Formula; Space group; Functional; Energy of formation [eV per atom]; experiment
C18H17BrO4; P-1; r2SCAN+rVV10; -0.2; -
YZn2; Fd-3m; r2SCAN meta-GGA; -0.4; YZn2 (Imma): formation enthalpy -0.4968 eV/atom (powder, 298 K, zinc vapour pressure by dew point)
BeCu2GeS3Se; Cm; r2SCAN+rVV10; -0.6; -
Fe5Zn3; Pmm2; r2SCAN meta-GGA; 0.0; -
Fe2IrZr3; P4/mmm; r2SCAN meta-GGA; -0.4; -
Co4Ta2O9; P-3c1; r2SCAN+U; -2.2; -
Ga8Ir2Rh; C2/m; r2SCAN meta-GGA; -0.3; -
PdSc; Pm-3m; PET-OMATPES (a learned potential that was trained on r2SCAN), at its own relaxed structure and not DFT's; -0.9; formation enthalpy -179 kJ/mol
sillenite-type Bi12O20P; -; r2SCAN meta-GGA; -1.4; -
La2Ni2Se5; Cmc21; r2SCAN+rVV10; -1.4; -